Computed values

1. Pt7Sn (Fm-3m): DFT-r2SCAN (remark: metallic, and in good metals electrons carry most of the heat) electronic thermal conductivity by Wiedemann Franz at 300 K 25 W/(m K), bulk over shear modulus 5.01, longitudinal sound speed 3.98 km/s, transverse sound speed 1.58 km/s, mean sound speed 1.79 km/s, Debye temperature 212 K, minimum lattice thermal conductivity 0.63 W/(m K)
2. V2PtGa (P4/mmm): DFT-r2SCAN (remark: metallic, and in good metals electrons carry most of the heat) electronic thermal conductivity by Wiedemann Franz at 300 K 26 W/(m K), bulk over shear modulus 3.66, longitudinal sound speed 4.61 km/s, transverse sound speed 2.06 km/s, mean sound speed 2.33 km/s, Debye temperature 285 K, minimum lattice thermal conductivity 0.82 W/(m K)
3. Zr6PtSb2 (P-62m): DFT-r2SCAN (remark: metallic, and in good metals electrons carry most of the heat) electronic thermal conductivity by Wiedemann Franz at 300 K 15 W/(m K), bulk over shear modulus 1.95, longitudinal sound speed 5.05 km/s, transverse sound speed 2.79 km/s, mean sound speed 3.11 km/s, Debye temperature 330 K, minimum lattice thermal conductivity 0.75 W/(m K)
4. Sc3MgO (Pm-3m, no. 221): DFT-r2SCAN (remark: metallic, and in good metals electrons carry most of the heat) electronic thermal conductivity by Wiedemann Franz at 300 K 26 W/(m K), bulk over shear modulus 1.33, longitudinal sound speed 7.47 km/s, transverse sound speed 4.58 km/s, mean sound speed 5.05 km/s, Debye temperature 574 K, minimum lattice thermal conductivity 1.3 W/(m K)
5. Sc3RuPt2 (P4/mmm): DFT-r2SCAN (remark: metallic, and in good metals electrons carry most of the heat) electronic thermal conductivity by Wiedemann Franz at 300 K 93 W/(m K), bulk over shear modulus 2.39, longitudinal sound speed 4.88 km/s, transverse sound speed 2.53 km/s, mean sound speed 2.83 km/s, Debye temperature 327 K, minimum lattice thermal conductivity 0.83 W/(m K)
6. LaIrAs (I4_1md, no. 109): DFT-r2SCAN (remark: metallic, and in good metals electrons carry most of the heat) electronic thermal conductivity by Wiedemann Franz at 300 K 6.6 W/(m K), bulk over shear modulus 3.51, longitudinal sound speed 4.12 km/s, transverse sound speed 1.87 km/s, mean sound speed 2.11 km/s, Debye temperature 224 K, minimum lattice thermal conductivity 0.55 W/(m K)
7. SrPd2As2 (I4/mmm, no. 139): DFT-r2SCAN (remark: metallic, and in good metals electrons carry most of the heat) electronic thermal conductivity by Wiedemann Franz at 300 K 24 W/(m K), bulk over shear modulus 2.40, longitudinal sound speed 4.32 km/s, transverse sound speed 2.24 km/s, mean sound speed 2.50 km/s, Debye temperature 275 K, minimum lattice thermal conductivity 0.67 W/(m K) [measured: Debye temperature = 298 K (ThCr2Si2-type, collapsed tetragonal, single crystal, calorimetric, low-temperature heat capacity)]
8. MgTi5N6 (C2/m, no. 12): DFT-r2SCAN (remark: metallic, and in good metals electrons carry most of the heat) electronic thermal conductivity by Wiedemann Franz at 300 K 29 W/(m K), bulk over shear modulus 1.37, longitudinal sound speed 10.3 km/s, transverse sound speed 6.30 km/s, mean sound speed 6.96 km/s, Debye temperature 978 K, minimum lattice thermal conductivity 2.8 W/(m K)
9. ScZn2Sn (P4/mmm, no. 123): DFT-r2SCAN (remark: metallic, and in good metals electrons carry most of the heat) electronic thermal conductivity by Wiedemann Franz at 300 K 69 W/(m K), bulk over shear modulus 1.48, longitudinal sound speed 4.85 km/s, transverse sound speed 2.89 km/s, mean sound speed 3.20 km/s, Debye temperature 362 K, minimum lattice thermal conductivity 0.85 W/(m K)
10. Hf2Rh6C (Fm-3m, no. 225): DFT-r2SCAN (remark: metallic, and in good metals electrons carry most of the heat) electronic thermal conductivity by Wiedemann Franz at 300 K 35 W/(m K), bulk over shear modulus 2.28, longitudinal sound speed 5.52 km/s, transverse sound speed 2.91 km/s, mean sound speed 3.25 km/s, Debye temperature 401 K, minimum lattice thermal conductivity 1.1 W/(m K)
11. BaIr2GaAs (I4mm, no. 107): DFT-r2SCAN (remark: metallic, and in good metals electrons carry most of the heat) electronic thermal conductivity by Wiedemann Franz at 300 K 29 W/(m K), bulk over shear modulus 1.54, longitudinal sound speed 3.71 km/s, transverse sound speed 2.19 km/s, mean sound speed 2.43 km/s, Debye temperature 261 K, minimum lattice thermal conductivity 0.59 W/(m K)
12. Rh3Sn (I4/mmm, no. 139): DFT-r2SCAN (remark: metallic, and in good metals electrons carry most of the heat) electronic thermal conductivity by Wiedemann Franz at 300 K 14 W/(m K), bulk over shear modulus 2.58, longitudinal sound speed 5.36 km/s, transverse sound speed 2.71 km/s, mean sound speed 3.04 km/s, Debye temperature 366 K, minimum lattice thermal conductivity 0.98 W/(m K)